formula  symmetry  system  method  result  measured
ilmenite-type MgGeO3  #148  under biaxial strain of -1.5% in the (10-10) plane  rigid-ion Morse (force field)  cell volume per atom 9.7 A^3/atom  unstrained MgGeO3 (R-3): volume = 9.67 Å³/atom (diffraction)
Zr2Ag2GeSiAs2  #115  -  r²SCAN  (ρλ)_max (worst transport axis) 91.8 ×10⁻¹⁶ Ω m²  -